DFT results

r2SCAN predicts that a neutral missing B atom in orthorhombic NiCr₂B₂ (Immm, No. 71) (B-rich limit) has a unrelaxed formation energy of 2.12 eV.
r2SCAN gives a neutral missing In atom in orthorhombic In₅Sr₃ (Cmcm, No. 63) (4c site (0, 0.84, 0.25), under In-rich conditions) a formation energy of 1.51 eV.
LDA predicts that cubic Sc₃SiC (Pm-3m, No. 221) has a Poisson's ratio (Hill average) of 0.189.
r2SCAN predicts that the (101) facet of tetragonal CuO (copper(II) oxide) (P4₂/mmc, No. 131) has a surface ionization energy of 5.37 eV. When CuO (monoclinic, C2/c) is measured, the surface ionisation energy is 5.42 eV.
r2SCAN gives orthorhombic AlCuCsF₆ (Imma, No. 74) a mean electron effective mass of 21.00 electron masses.
r2SCAN+rVV10 predicts that trigonal CaTlCsCl₆ (P312, No. 149) has an electron density of states mass of 1.3 m_e, an effective density of conduction states at 300 K of 3.8e+19 per cm³, a distance to the next conduction band of 3.84 eV, a hole mass of 11 m_e, a hole density of states mass of 17 m_e and an effective density of valence states at 300 K of 1.8e+21 per cm³.
r2SCAN+SOC predicts that mobile electrons in triclinic Ag₂VO₆As (P-1, No. 2) has a Seebeck coefficient at 300 K (doping 1e+18 per cm³) of -711 μV/K, a Seebeck coefficient at 300 K (doping 1e+19 per cm³) of -512 μV/K, a Seebeck coefficient at 300 K (doping 1e+20 per cm³) of -314 μV/K and a Seebeck coefficient at 300 K (doping 1e+21 per cm³) of -114 μV/K.
r2SCAN predicts that orthorhombic Zn₅Pd₆Cr (Cmmm, No. 65) has a net magnetic moment of 0.00 μB per atom.
HSE06 predicts that the (010) surface of Li2PbO3 (C2/c) (13.9 Å film) has a surface electron affinity of 3.72 eV.
r2SCAN+rVV10 predicts that triclinic UH₁₂C₈O₆ (P-1, No. 2) has an exfoliation energy of 14.9 meV/Å², an exfoliation energy of 33 meV/atom, a layer ionisation energy of 7.33 eV and a layer electron affinity of 4.47 eV.
SevenNet-0 (machine-learned potential) predicts that rhombohedral CdAg₂AuSc₄ (R-3m, No. 166) has a formation energy of -0.46 eV per atom.
r2SCAN gives a (0001)-oriented hexagonal CrTaB₄ surface (P6/mmm, No. 191) a surface energy of 2.45 J/m².
HSE06 predicts that wurtz-stannite GaCd₂AgSe₄ (Pmn2₁, No. 31) has a calculated least direct gap of 1.53 eV and a calculated band gap with spin-orbit coupling of 1.47 eV. Measurements on it find a band gap of 1.7 eV (293 K, optical absorption edge).
r2SCAN+rVV10 with HSE06 band edges gives a cubic ScSe(100)/t-ZrO₂(001) stack (remark: this method failed a lab check: a barrier's change between two metals on one substrate) an electron barrier of 0.82 eV and a hole barrier of 4.87 eV.
SevenNet-l3i5+D3(BJ) (machine-learned potential) predicts that tetragonal Na₂H₄InO₄I (P4/nmm, No. 129) has an elastic constant C44 of 21.02 GPa, a Poisson's ratio (Hill average) of 0.330, a longitudinal speed of sound in a polycrystal of 3.786 km/s, a transverse speed of sound in a polycrystal of 1.907 km/s and an elastic Debye temperature of 262.9 K.
rVV10 predicts that monoclinic SiSe₂ (silicon(IV) selenide) (P2₁/c, No. 14) has a volume of 27.0 Å³ per atom. In experiments on SiSe2 (Ibam), the volume is 28.25 Å³/atom (diffraction).